- monazite-type strontium chromate, neutral Cr vacancy (VCr), Cr-rich: r2SCAN meta-GGA change of net moment 0.0 μB
- TiLaSb₂ (space group P4/nmm, no. 129), (101)-oriented surface, film thickness 11.9 Å: r2SCAN+SOC work function 4.07 eV
- MoTi₅N₆ (space group P6₃/mmc, no. 194), double counting: following, bands: r2scan, kelvin: 600: r2SCAN+DMFT at 600 K, paramagnetic paramagnet's gap by DMFT 0.0 eV, mass enhancement by DMFT 1.19, electronic heat capacity coefficient γ by DMFT, per formula unit 16.7 mJ/(mol K²), lasting local moment by DMFT 0.17 μB, instantaneous local moment by DMFT 1.632 μB
- Zr₅Si₃Sb (space group P6₃/mcm, no. 193): r2SCAN meta-GGA permittivity at 633 nm (ε1) 0.50, permittivity at 633 nm (ε2) 22
- ordered Mg₀.₇₅Cd₀.₂₅Se (space group P4̄3m, no. 215): r2SCAN and r2SCAN+rVV10 static permittivity 7.3
- Au₈Rh (space group I4/mmm, no. 139), uniaxial [001] strain of +3%, laterally clamped: SOGGA calculated band gap 0.00 eV
- amorphous As₀.₅Se₀.₅: r2SCAN with HSE06's shift (remark: a learned potential made the glass; this method failed a lab check: Tauc gap, between like materials) calculated Tauc gap 1.286 eV
- Ti₃Hf₂Si₄ (space group P2₁/c, no. 14): r2SCAN meta-GGA mean Bader charge (Hf) 1.42 e, mean Bader charge (Ti) 1.20 e, mean Bader charge (Si) -1.61 e
- AgAuTeS3 (space group P21/m), at 300 K: r2SCAN meta-GGA median free path (heat carriers) 53 nm, median speed (heat carriers) 1.5 km/s, median lifetime (heat carriers) 27 ps
- CoV₂ (space group I4/mcm, no. 140): SevenNet-0 (machine-learned potential) volume 12.7 Å³/atom
- MnCoGe (space group P3m1), at 600 K: r2SCAN meta-GGA frequency below which heat is carried (50%) 75 cm-1, frequency below which heat is carried (90%) 193 cm-1
- B1 yttrium nitride, Y-site La (LaY), substitution level 1/27: DFT-LDA (remark: doubtful: it includes the strain energy of another functional's geometry) substitution energy 1.76 eV
- Ta4Co5As5 (space group I-4): r2SCAN with spin–orbit coupling (remark: The undoped crystal's own electrons and holes change the coefficient by 10 μV/K or more up to 10¹⁹ per cm³ at 900 K, and the second set's often at heavier doping and lower temperature too. Those values, of which some even have their sign reversed, hang on the gap, and on giving electrons and holes the same relaxation time. r2SCAN usually makes a gap too narrow. HSE06 gives these bands a gap of 1.81 eV; The holes are so heavy that they may hop rather than move in bands, which the calculation assumes) undoped Seebeck coefficient (a, 900 K) -708 μV/K, undoped Seebeck coefficient (c, 900 K) -602 μV/K
- mitrofanovite Pt₃Te₄ (space group R3̄m, no. 166): r2SCAN+rVV10 shear modulus 34.9 GPa, Young's modulus 88.9 GPa, Poisson ratio 0.27, density 11 g/cm³, hydrostatic bulk modulus 56.7 GPa, universal anisotropy index 1.9
- Ti₆C₂ON₃ (space group C2/m, no. 12): r2SCAN meta-GGA shear modulus 193 GPa, Young's modulus 466 GPa, Poisson ratio 0.21, density 5.23 g/cm³, hydrostatic bulk modulus 266 GPa, universal anisotropy index 0.01
- Ni₃Cr₅ (space group Cmmm, no. 65): DFT-LDA density of states within about 0.2 eV of the Fermi level 1.014 states/eV per atom
- Nd₃Li₄Ge₄ (space group Immm, no. 71): r2SCAN meta-GGA bulk modulus 61 GPa
- AlGaNbTi (space group Pmmm, no. 47), Al-site Sn (SnAl), substitution level 1/8: r2SCAN+SOC density of states within about 0.4 eV of the Fermi level 0.513 states/eV per atom
- Sn₂InRh₄Co₂Ti₂Li (space group I4/mmm, no. 139), double counting: fixed, bands: pbesol, kelvin: 600: PBEsol+DMFT at 600 K with a fixed double counting magnetic ions' share of the states at the poorer edge of the gap by DMFT, taken as 0 if there is no gap or a wide band sets it 0.00 %
- TaU₃Tl₂O₁₂ (space group P1̄, no. 2): r2SCAN+U energy above hull 52 meV/atom, density 7.36 g/cm³
- AgMg₆La₂ (space group C2/m, no. 12): r2SCAN meta-GGA nearest neighbours (Mg–Ag) 2.70 Å, nearest neighbours (La–Mg) 3.37 Å
- AgAuSe (space group Cc): r2SCAN+rVV10 distance to the next valence band 0.41 eV
- Zr₂SbN₂ (space group P3̄m1, no. 164): GGA-PBEsol volume 16.5 Å³/atom
- AlY₄Si₃ (space group Pmm2, no. 25): r2SCAN meta-GGA interband ε2 (0.5 eV) 24, interband ε2 (0.75 eV) 25, interband ε2 (1 eV) 19, interband ε2 (1.25 eV) 13, interband ε2 (1.5 eV) 11, interband ε2 (2 eV) 13
- MgSr₂As₂ (space group Cmc2₁, no. 36), As-site Se (SeAs), 4a site at (0, 0.44, 0.8): HSE06 hybrid DFT (remark: further charges may be stable) transition level above valence band (+1/0) 1.82 eV, transition level below conduction band (+1/0) 0.03 eV
- PbCH₅SBr₃ (space group Pm, no. 6): r2SCAN meta-GGA energy of formation -0.46 eV/atom
- Ru₂RaAs₂ (space group I4/mmm, no. 139): HSE06 hybrid DFT calculated band gap 0.00 eV
- Sc₂Br₂Cl (space group C2/m, no. 12): r2SCAN+rVV10 energy of formation -1.78 eV/atom
- AuNb₃ (space group P4/nmm, no. 129): HSE12 volume 17.7 Å³/atom; vs observed: AuNb3 (Pm-3n): volume = 17.56 Å³/atom (diffraction)
- Au₅Cu₄Ge (space group P4/mmm, no. 123): r2SCAN meta-GGA interband ε2 (0.5 eV) 105, interband ε2 (0.75 eV) 50, interband ε2 (1 eV) 27, interband ε2 (1.25 eV) 19, interband ε2 (1.5 eV) 15, interband ε2 (2 eV) 11
- FeNiAl2 (space group Fm-3m): r2SCAN meta-GGA largest spin moment within a sphere 1.50 μB
- GaAu₂CuSc₄ (space group R3̄m, no. 166): r2SCAN meta-GGA electrons per atom (filled shells, Ga 4s) 1.3, band centre from the Fermi level (filled shells, Ga 4s) -6.57 eV, electrons per atom (filled shells, Ga 4p) 2.8, band centre from the Fermi level (filled shells, Ga 4p) -2.45 eV